Simulation summary

* Na<sub>2</sub>AgAs (space group Cmcm): r²SCAN pressure coefficient of the band gap dE_g/dP -12.1 meV/GPa, calculated slope of E<sub>g</sub> versus the natural logarithm of volume 0.38 eV, calculated direct-gap volume deformation potential a<sub>V</sub> -0.03 eV, incompressibility K 31.7 GPa
* Ba<sub>2</sub>Pd<sub>8</sub>As (space group Amm2): r²SCAN (remark: metallic, and in good metals electrons carry most of the heat) Pugh's ratio B/G 2.93, longitudinal sound velocity 4.03 km s⁻¹, transverse wave speed c<sub>T</sub> 1.95 km s⁻¹, average sound velocity 2.19 km s⁻¹, Debye temperature θ<sub>D</sub> 241 K, glass limit of κ<sub>lat</sub> 0.60 W/(m K)
* In<sub>6</sub>GaSn<sub>2</sub> (space group C2/m), Sn-119 Moessbauer spectrometry: r²SCAN Sn isomer shift δ (vs. CaSnO<sub>3</sub> or SnO<sub>2</sub>) 2.71 mm/s, quadrupole splitting ΔE<sub>Q</sub> of Sn -0.49 mm/s, Sn-site V<sub>zz</sub> 5.96 ×10²¹ V/m², (V<sub>xx</sub> − V<sub>yy</sub>)/V<sub>zz</sub> at the Sn site 0.01
* CoTeO<sub>3</sub> (space group Pnma): r²SCAN+U magnetic moment per atom 0.00 μB/atom
* Rb<sub>4</sub>YbI<sub>6</sub> (space group R-3c): HSE06 ε<sub>∞</sub> 3.03, optical refractive index 1.74, birefringence 0.006, reflectance in the transparent region below the gap 0.073, clamped-ion polarisability 47.3 Å³ per formula unit
* La<sub>2</sub>SeSF<sub>2</sub> (space group P4mm): r²SCAN largest electro-optic tensor element r<sub>ij</sub> 0.90 pm/V, max. electro-optic FOM (n³r) 13.0 pm/V, largest electro-optic n³r normalised to the permittivity along the field 0.76 pm/V
* Mn<sub>3</sub>CrO<sub>8</sub> (space group P6<sub>3</sub>mc): r²SCAN+U magnetic moment per atom 0.92 μB/atom
* HfAu<sub>8</sub> (space group I4/mmm): r²SCAN real relative permittivity (n² − k²) at 633 nm -9.0, imaginary part of the dielectric function at 633 nm 13
* SrCaCuAu (space group Amm2): r²SCAN Sr-site V<sub>zz</sub> -1.98 ×10²¹ V/m², (V<sub>xx</sub> − V<sub>yy</sub>)/V<sub>zz</sub> at the Sr site 0.95, absolute value of eQV_zz/h at the strontium nucleus 14.6 MHz, highest NQR transition frequency for Sr 2.24 MHz, Ca-site V<sub>zz</sub> -0.90 ×10²¹ V/m², (V<sub>xx</sub> − V<sub>yy</sub>)/V<sub>zz</sub> at the Ca site 0.23
* wurtzite AlN, defect pair of a Sc substitutional on Al and a Be substitutional on Al (Sc<sub>Al</sub>–Be<sub>Al</sub>): HSE06 pair binding energy (energy released on pairing) for Be<sub>Al</sub><sup>0</sup> + Sc<sub>Al</sub><sup>0</sup> + h⁺ -> (Be<sub>Al</sub>-Sc<sub>Al</sub>)<sup>+</sup> 0.14 eV, pair binding energy (energy released on pairing) for Be<sub>Al</sub><sup>0</sup> + Sc<sub>Al</sub><sup>0</sup> -> (Be<sub>Al</sub>-Sc<sub>Al</sub>)<sup>0</sup> 0.09 eV, pair binding energy (energy released on pairing) for Be<sub>Al</sub><sup>-</sup> + Sc<sub>Al</sub><sup>0</sup> -> (Be<sub>Al</sub>-Sc<sub>Al</sub>)<sup>-</sup> 0.10 eV
* Ca2NiSi (space group R3m): r²SCAN+rVV10 unscreened free-electron (Drude) plasma energy 3.87 eV, minimum principal-axis bare plasma energy ħω_p,min 2.29 eV, lowest plasmon energy 11.82 eV, −ε<sub>1</sub>/ε<sub>2</sub> at 633 nm 0.53, percentage of solar radiation absorbed by an opaque slab 39 %, luminous transmittance of a 10 nm thick film 51 %
* Ba5Si8O21 (space group C2/c): r²SCAN0 calculated direct band gap 7.39 eV, calculated density 3.92 g/cm3, energy relative to competing phases 4 meV atom⁻¹ [experimental value: Ba5Si8O21 (C2/c): density 3.93 g/cm³ (Eu-doped)]
* Y<sub>3</sub>Au<sub>3</sub>Sb<sub>4</sub> (space group I-43d), free holes: HSE06 + spin-orbit coupling thermoelectric power (TEP) at 600 K with doping of 1e+18 per cubic centimetre 698 uV/K, thermoelectric power (TEP) at 600 K with doping of 1e+19 per cubic centimetre 504 uV/K, thermoelectric power (TEP) at 600 K with doping of 1e+20 per cubic centimetre 308 uV/K, thermoelectric power (TEP) at 600 K with doping of 1e+21 per cubic centimetre 126 uV/K
* LaSiF (space group Cmcm): r²SCAN F 2p orbital occupancy per atom 5.5, fluorine 2p band centre (filled states only, Fermi level at zero) -7.36 eV
* RuRh<sub>2</sub>Al<sub>3</sub> (space group P4/mmm), Zn substitutional on Al (Zn<sub>Al</sub>) (8-fold site), 1 out of 12: PBEsol density of states within about 0.4 eV of the Fermi energy 0.356 states/eV per atom
* C<sub>22</sub>H<sub>28</sub>MnN<sub>6</sub>O<sub>10</sub>S<sub>2</sub> (space group P-1): r²SCAN+rVV10 enthalpy of formation -0.41 eV atom⁻¹
* LaY<sub>2</sub>Bi<sub>3</sub> (space group P-3m1): r²SCAN+rVV10 ε″ (interband, 3 eV) 13, ε″ (interband, 5 eV) 9.0
* RbSnTe<sub>2</sub> (space group I4/mcm), (211) face: r²SCAN (remark: perhaps lowered by a distortion) γ<sub>surf</sub> 0.13 J/m2
* BaW<sub>4</sub>N<sub>6</sub> (space group Pmm2): r²SCAN average volume per atom 12.6 Å3/atom
* FeNi3 (space group Pmmn): r²SCAN Fe local moment 3.11 μB [experimental value: FeNi3 (phase not stated): ordered moment 2.91 μB (for Fe)]
* C14 VBe<sub>2</sub>: r²SCAN ρλ along the worst axis 18.1 ×10⁻¹⁶ Ω m²
* BiS<sub>2</sub> (space group C2/m), +1.6% [001] uniaxial strain: HSE06+D3(BJ) calculated energy gap 1.76 eV [experimental value: unstrained BiS2 (C2/m): optical gap 1.1 eV (at an unstated temperature, by UV-Vis-NIR spectroscopy)]
* RbTl<sub>2</sub>I<sub>3</sub> (space group I4/mmm): r²SCAN shifted to the HSE06 gap + spin-orbit coupling refractive index n (λ → ∞) 2.19, ε<sub>∞</sub> 4.80, index of refraction n for 589 nm light 2.38, birefringence Δn at long wavelengths 0.025, birefringence Δn at 589 nm 0.060, absorption threshold for vertical transitions at α = 1 μm⁻¹ 2.73 eV
* LaMg<sub>2</sub> (space group P6<sub>3</sub>/mmc): r²SCAN ⟨V<sub>Bader</sub>⟩(La) 32.0 Å^3, ⟨V<sub>Bader</sub>⟩(Mg) 26.5 Å^3
* Sr<sub>2</sub>Ga<sub>2</sub>Bi (space group Cmmm): r²SCAN maximum first-shell bond length around bismuth 3.129 angstrom
* PtCu<sub>6</sub> (space group R-3m): r²SCAN d<sub>NN</sub>(Cu–Cu) 2.40 angstrom, minimum platinum–copper bond distance d<sub>min</sub> 2.53 angstrom
* Lu(SeO<sub>3</sub>)F (space group P2<sub>1</sub>/m), Hf substitutional on Lu (Hf<sub>Lu</sub>): r²SCAN with HSE06 band edges zero-phonon energy for hole capture at a centre of charge 0 3.62 eV, Franck–Condon shift for hole capture at charge 0 2.16 eV, mean phonon energy of the q → q + 1 hole-capture transition with q = 0 43 meV, lower limit of the Huang-Rhys parameter for hole capture at q = 0 50.4, ΔE<sub>b</sub> (classical, nonradiative hole capture, q = 0) 0.25 eV, free-to-bound emission peak (radiative hole capture, initial q = 0) 1.47 eV
* Ru2ZnB (space group Cmcm): r²SCAN unscreened free-electron (Drude) plasma energy 4.55 eV, minimum principal-axis bare plasma energy ħω_p,min 2.79 eV, lowest plasmon energy 15.71 eV, percentage of solar radiation absorbed by an opaque slab 43 %, luminous transmittance of a 10 nm thick film 18 %, spectral extent of optical hyperbolicity 0.00 eV
* SrZnSnSe<sub>4</sub> (space group Ama2): r²SCAN bulk elastic modulus 34 GPa
* CsRb<sub>2</sub>OsO<sub>4</sub> (space group I-4m2): r²SCAN enthalpy of formation -1.49 eV atom⁻¹
* Pb<sub>3</sub>BiGaZrTi<sub>2</sub>O<sub>12</sub> (space group P4<sub>2</sub>mc): r²SCAN ε<sub>misfit</sub> on Si(001) (best match with symmetry retained) 0.8 %, smallest commensurate supercell area on Si(001) with at most 2% strain 30 Å², lattice mismatch strain with Si(001) for the best simple match that retains symmetry 0.8 %, misfit strain for the best simple lattice match to Si(001) 0.8 %
* Cu2ZnGeTe2S2 (space group C2): r²SCAN elastic modulus c<sub>11</sub> 107 GPa, elastic modulus c<sub>12</sub> 54.1 GPa, elastic modulus c<sub>13</sub> 40.0 GPa, elastic modulus c<sub>22</sub> 91.4 GPa, elastic modulus c<sub>23</sub> 52.4 GPa, elastic modulus c<sub>33</sub> 105 GPa